* HfZr5 in P6/mmm: r2SCAN energy above hull (E<sub>hull</sub>) 1 meV per atom, cohesive energy per atom 5.82 eV atom⁻¹, total DOS at the Fermi energy 0.76 per eV per atom, γ<sub>band</sub> 10.68 mJ/(mol K²), mass density 7.67 g/cc, formation energy per atom including spin-orbit coupling -0.015 eV atom⁻¹
* orthorhombic Sr<sub>2</sub>CuO<sub>3</sub> in Immm, +2% uniaxial strain along [001], other dimensions held: PBEsol+DMFT (remark: doubtful: the run may have ended in a false, metastable or unconverged electronic or spin state) electronic specific heat coefficient C<sub>el</sub>/T 2.958 mJ/(mol K²)
* cubic Laves phase LaAl<sub>2</sub>: r2SCAN energy above hull (E<sub>hull</sub>) 0.0 meV per atom, cohesive energy per atom 4.25 eV atom⁻¹, total DOS at the Fermi energy 0.62 per eV per atom, γ<sub>band</sub> 4.38 mJ/(mol K²), mass density 4.76 g/cc; vs experiment: Sommerfeld coefficient = 11.01 mJ/(mol K²) (from the low-temperature heat capacity, on a polycrystal), density = 4.74 g/cm³ (X-ray density)
* karelianite (V<sub>2</sub>O<sub>3</sub>): PBEsol+DMFT electronic specific heat coefficient C<sub>el</sub>/T 78.30 mJ/(mol K²)
* LaRuGe in P4/nmm: PBEsol+DMFT electronic specific heat coefficient C<sub>el</sub>/T 5.694 mJ/(mol K²)
* orthorhombic YUPo<sub>4</sub> in Imm2: r2SCAN+rVV10 energy above hull (E<sub>hull</sub>) 13 meV per atom, cohesive energy per atom 4.28 eV atom⁻¹, total DOS at the Fermi energy 0.52 per eV per atom, γ<sub>band</sub> 7.38 mJ/(mol K²), mass density 9.63 g/cc, formation energy per atom including spin-orbit coupling -0.822 eV atom⁻¹
* orthorhombic ScZr<sub>2</sub>Bi in Cmcm: r2SCAN energy above hull (E<sub>hull</sub>) 0.0 meV per atom, cohesive energy per atom 4.88 eV atom⁻¹, total DOS at the Fermi energy 0.92 per eV per atom, γ<sub>band</sub> 8.64 mJ/(mol K²), mass density 7.43 g/cc, formation energy per atom including spin-orbit coupling -0.431 eV atom⁻¹
* CrPSeS3 in C2/m: r2SCAN+rVV10 C<sub>V</sub>,m at 50 K 27.6 J/(mol K), C<sub>V</sub>,m at 100 K 67.2 J/(mol K), C<sub>V</sub>,m at 200 K 111.0 J/(mol K), C<sub>V</sub>,m at 298 K 128.4 J/(mol K), C<sub>V</sub>,m at 600 K 143.4 J/(mol K), C<sub>V</sub>,m at 1000 K 147.6 J/(mol K)
* tetragonal Hf<sub>2</sub>FeCoAl<sub>8</sub> in I4/mmm: PBEsol+DMFT electronic specific heat coefficient C<sub>el</sub>/T 33.10 mJ/(mol K²)
* tetragonal Co<sub>2</sub>B in I4/mcm: r2SCAN C<sub>V</sub>,m at 50 K 5.4 J/(mol K), C<sub>V</sub>,m at 100 K 24.0 J/(mol K), C<sub>V</sub>,m at 200 K 49.5 J/(mol K), C<sub>V</sub>,m at 298 K 60.9 J/(mol K), C<sub>V</sub>,m at 600 K 70.8 J/(mol K), C<sub>V</sub>,m at 1000 K 73.2 J/(mol K); vs experiment: heat capacity = 58.98 J/(mol K) (298 K)
* TaC in P63/mmc: r2SCAN, harmonic, at constant volume C<sub>v</sub> (r2SCAN, harmonic, T = 298 K) 36.4 J/(mol K); vs experiment: TaC (Fm-3m): heat capacity = 8.76 cal/(mol K) (298.15 K, low-temperature calorimetry)
* LaCuAl3 in I4mm: r2SCAN energy above hull (E<sub>hull</sub>) 0.0 meV per atom, cohesive energy per atom 4.23 eV atom⁻¹, total DOS at the Fermi energy 0.27 per eV per atom, γ<sub>band</sub> 3.20 mJ/(mol K²), mass density 4.80 g/cc